cubic BaF2, ε_[110] = +1.5%, uniaxial by DFT (PBE) → volume 20 Å³ per atom [experiment: unstrained BaF2 (Fm-3m): volume = 19.86 Å³/atom (diffraction)]
BFO (space group P41, #76) by r²SCAN0 → volume 12 Å³ per atom
indium phosphide InP, ε_[111] = +2.4%, uniaxial by DFT (PBEsol) → volume 26 Å³ per atom [experiment: unstrained InP (F-43m): volume = 25.41 Å³/atom (diffraction)]
Ag-Sn compound AgSn3 (space group P-6m2, #187) by DFT (PBEsol) → volume 24 Å³ per atom
Ba2BiRhO6 (space group Fm-3m) by r2SCAN meta-GGA → volume 15 Å³ per atom
strontium copper manganese oxide Sr2CuMnO5 (space group P42/mmc, #131) by r2SCAN meta-GGA → volume 12 Å³ per atom
γ-Cu3Sn (space group Fm-3m) by r²SCAN+SOC → volume 14 Å³ per atom [experiment: Cu3Sn (Cmcm): volume = 14.29 Å³/atom (293 K, diffraction)]
Co-Al-Fe compound Co4Al3Fe (space group Im-3m, #229) by DFT (PBE) → volume 12 Å³ per atom
BN (space group F-43m, #216) by r²SCAN+D3(BJ) → volume 6 Å³ per atom [experiment: volume = 5.91 Å³/atom (diffraction)]
fluorite-type LaH2 (space group Fm-3m) by DFT (PBEsol) → volume 15 Å³ per atom [experiment: volume = 15.09 Å³/atom (diffraction)]
lead cadmium fluoride Pb2CdF6 (space group P-3m1, #164) by DFT (PBE) → volume 17 Å³ per atom
tetragonal KN3 (space group I4/mcm) by r2SCAN meta-GGA → volume 16 Å³ per atom [experiment: volume = 16.62 Å³/atom (diffraction)]